[PET-OMat-S (machine-learned potential)] Gd2Mn2O7 in C2/m, ε_[100] = -3.6%, uniaxial: atomic volume = 15.3 Å3/atom
[HSE06] chalcopyrite CdGeP2 in I-42d: atomic volume = 22.5 Å3/atom [experimental value: volume = 22.15 Å³/atom (diffraction)]
[PBEsol] MgY3C in Pm-3m: atomic volume = 24.0 Å3/atom
[r2SCAN+rVV10] BaTmAgSe3 in Cmcm: atomic volume = 26.1 Å3/atom